Computed values

- InBi (Fm-3m): WC average volume per atom 30 A^3/atom; vs experimental value: InBi (P4/nmm): volume 29.88 Å³/atom (diffraction)
- TbPdSb (P63/mmc): r²SCAN average imaginary part of the interband relative permittivity (800–2500 nm) 17
- BaLa3As3S (P42/mcm): r²SCAN average volume per atom 31 A^3/atom
- ScCu (Pnma): r²SCAN interband contribution to ε_2 at 0.5 eV 68, interband contribution to ε_2 at 0.75 eV 53, interband contribution to ε_2 at 1 eV 37, interband contribution to ε_2 at 1.25 eV 30, interband contribution to ε_2 at 1.5 eV 20, interband contribution to ε_2 at 2 eV 12
- cubic germanium selenide, Se 3d level, reference: 2H-NbSe2, in space group 194: r²SCAN BE relative to E_F 54.59 eV, core-level shift (CLS) 1.49 eV, core-level binding energy shift due to initial-state effects 1.27 eV, relaxation contribution to the binding energy shift 0.22 eV
- AgZn3 (Pmm2): r²SCAN unscreened Drude plasma energy 8.77 eV, smallest principal value of unscreened ħω_p 8.70 eV, lowest plasmon energy 11.50 eV, quasi-static Q_LSPR (−ε_1/ε_2) at 633 nm 0.20, solar absorptance at zero transmittance 24 %, visible light transmission (VLT) through a 10 nm film 13 %
- KNaGa2Cl8 (R-3): r2SCAN+rVV10 Na quadrupolar coupling constant C_Q (absolute value) 0.213 MHz, max. NQR freq. (Na) 0.107 MHz, main component V_zz of the EFG tensor at Ga -0.28 ×10²¹ V/m², Ga quadrupolar asymmetry parameter η_Q 0.00, Ga quadrupolar coupling constant C_Q (absolute value) 1.14 MHz, max. NQR freq. (Ga) 0.569 MHz
- CsCo2PaO6 (Cmcm): r2SCAN+U Co–O nearest-neighbor distance 1.77 Å, Pa–O nearest-neighbor distance 2.17 Å, Cs–O nearest-neighbor distance 2.93 Å